First-principles data

Experimentally, LaTaO4 (P21/c) at ambient pressure has a highest zone-centre phonon of 832 cm⁻¹ (polycrystal, 97.5% dense, infrared reflectivity fit). GGA-PBEsol gives lanthanum tantalate (LaTaO4) (space group I41/a) (at 1.5 GPa) (remark: without LO-TO splitting) a highest optical phonon frequency at Γ of 810 cm^-1.
PET-MAD-S 1.6 (machine-learned potential) predicts that palladium metaarsenate (PdAs2O6) (space group P-31m) (+1% biaxial strain in the (10-10) plane, other dimensions held) has an elastic strain energy of 2.195 meV/atom and a mean in-plane stress (negative in compression) of 3.304 GPa.